formula, space group, system, functional, remark, result, experimental value
Mo3Ru2Al, P4/mmm, -, PET-OMat-S (machine-learned potential), -, V/N 15 Å³/atom, -
Rb2LiVS4, Fddd, -, r2SCAN+rVV10, -, V/N 27 Å³/atom, volume 27.53 Å³/atom (diffraction)
Lu3HgC, Pm-3m, -, DFT (r2SCAN), -, B_0 94 GPa, -
TiTa, Cmmm, -, DFT (PBEsol), -, V/N 17 Å³/atom, -
NaBaFe2O6, C2/m, -, DFT (r2SCAN), -, max. atomic moment 2.05 μ_B; J_s 0.00 T; energy of the lowest non-ferromagnetic order relative to the ferromagnetic state -38 meV per magnetic atom, -
AgPt, P4/mmm, -, DFT (PBEsol), -, DOS within ~0.4 eV of E_F 0.710 states/eV per atom; arithmetic mean of the Voigt and Reuss shear moduli 50.05 GPa; Young's modulus E in the Hill approximation 138.1 GPa; highest Gamma-point phonon wavenumber of the calculated cell 197.6 cm^-1; Poisson's ratio from the Hill-averaged bulk and shear moduli 0.379; v_L (polycrystal) 4.011 km s⁻¹, -
ScInSi2O7, C2, -, PET-OMAD-S (machine-learned potential), -, polycrystalline transverse sound velocity 3.936 km s⁻¹; θ_D from elastic constants 576.8 K, -
Rb2NaGaSb2, Ibam, -, r2SCAN+rVV10, -, formation energy -0.6 eV/atom, -
Ni3In2Se2 shandite, -, -, DFT (r2SCAN), -, V/N 17 Å³/atom, -
K2Mo4O13, P6, -, "r2SCAN, of the electrons alone, at long wavelengths", -, RI 2.107; n_max − n_min 0.125, -
"ZnTe:Li (40% CdTe, [Li] = 10^17.25 cm⁻³, growth temperature 620 °C, anion share 1)", -, -, our DFT code (r2SCAN), "in holes, at the solubility limit", log10 doping limit (cm⁻³) 20.09, -
"BP, doped with 10^19.05 cm⁻³ Be, grown at 1100 °C with anion share 1", -, -, VASP (PBEsol), "in holes, at the solubility limit", log10 doping limit (cm⁻³) 18.55, -
AgFeSe2, Pc, -, r2SCAN+rVV10, -, crystal density 5.75 g/cm3; E_coh per atom 3.48 eV/atom; total density of states (TDOS) at E_F 0.22 per eV per atom, -
Ag4ClI3, P3m1, -, PBE0@PBE, -, computed band-gap energy 2.8 eV, -
FeNiB2, I4_1md, -, DFT (r2SCAN), -, shear modulus G 143 GPa; Young's modulus 359 GPa, -
MnCu5Be2, P4/mmm, -, DFT (r2SCAN), -, formation energy -0.1 eV/atom, -
hcp Cd, -, uniaxial [0001] strain of +1.6%, DFT (PBEsol), -, wavenumber of the lowest-lying optical phonon at the Brillouin zone centre (negative if imaginary) 35.08 cm^-1; ab-plane electron-phonon resistivity at 300 K 11.41 μΩ·cm; phonon resistivity ρ_ph parallel to c at T = 300 K 18.37 μΩ·cm; electron-phonon coupling strength λ 0.800; electron mean free path at 300 K 9.636 nm, "unstrained Cd (P63/mmc): resistivity 7.73 μΩ cm (along c, near 273 K (temperature printed as 237 K)), electron–phonon coupling constant 0.38 (by McMillan's formula, inverted McMillan formula from Tc and the Debye temperature); unstrained Cd (hexagonal, P63/mmc): resistivity 6.8 μΩ cm (single crystal, in the basal plane, 293 K)"
Sr2CrRuO6, C2/m, -, DFT (r2SCAN), -, V/N 12 Å³/atom, -
TaMnSi, Pnma, -, DFT (PBE), -, max. atomic moment 1.84 μ_B; J_s 0.53 T; unsigned degree of spin polarisation at E_F 12 %; energy of the lowest non-ferromagnetic order relative to the ferromagnetic state 40 meV per magnetic atom, -
SnSi2Ge3, P3m1, "(11-20)-oriented surface, H-capped slab of thickness 6.0 Å", WC, -, surface EA 3.1 eV, -
Ba2ZnUO6, Fm-3m, -, hybrid DFT (HSE06), -, computed band-gap energy 3.6 eV, -
KSr2Ta3O10, Amm2, -, "a calculation of effective masses (r2SCAN on HSE06's structure, without spin-orbit coupling)", -, "average hole effective mass 3.32 m_0; electron density-of-states effective mass 0.88 m_0; lightest principal electron mass 0.30 m_0; energy of the next band above the CBM at the same k-point, relative to the CBM 0.54 eV; m*_DOS,h 8.72 m_0; effective hole mass m_h* along the direction of smallest mass 1.91 m_0", -
Hf3Ta3Ge2Si, P4/nmm, -, DFT (PBE), -, V/N 18 Å³/atom, -
CaSn2F6, P-1, -, r2SCAN+rVV10, -, V/N 16 Å³/atom, volume 16.73 Å³/atom (diffraction)
Mg3Ru, P4/mmm, -, DFT (r2SCAN), -, crystal density 4.02 g/cm3; signed distance to the hull of all other phases (positive above) 139 meV/atom; E_coh per atom 2.81 eV/atom; total density of states (TDOS) at E_F 0.60 per eV per atom, -
LaPt, Pnma, -, DFT (r2SCAN), -, crystal density 10.98 g/cm3; signed distance to the hull of all other phases (positive above) -74 meV/atom; E_coh per atom 6.08 eV/atom; total density of states (TDOS) at E_F 0.54 per eV per atom, -
Zr2CS MAX phase, -, -, DFT (r2SCAN), -, current spin polarisation (positive for majority spin) 0.0 %, -
SrAg2As2, I4/mmm, -, r2SCAN+rVV10, -, magnetic moment per atom 0.0 μB/atom, -
hexagonal Na3P, P6_3/mmc, -, PBEsol+D3(BJ), -, V/N 22 Å³/atom, "volume 23.32 Å³/atom (165 K, diffraction)"
Zr5CdP4, P-3m1, -, DFT (r2SCAN), -, V/N 20 Å³/atom, -
AlPO4, I-4, pressure: 12 GPa, PET-MAD-S 1.6 (machine-learned potential), -, V/N 11 Å³/atom, "AlPO4 (P3221) at ambient pressure: volume 12.88 Å³/atom (298 K, diffraction)"
BaSrCl4, P4/mmm, -, GW (G0W0@PBE), -, computed minimum direct energy gap 7.550 eV, -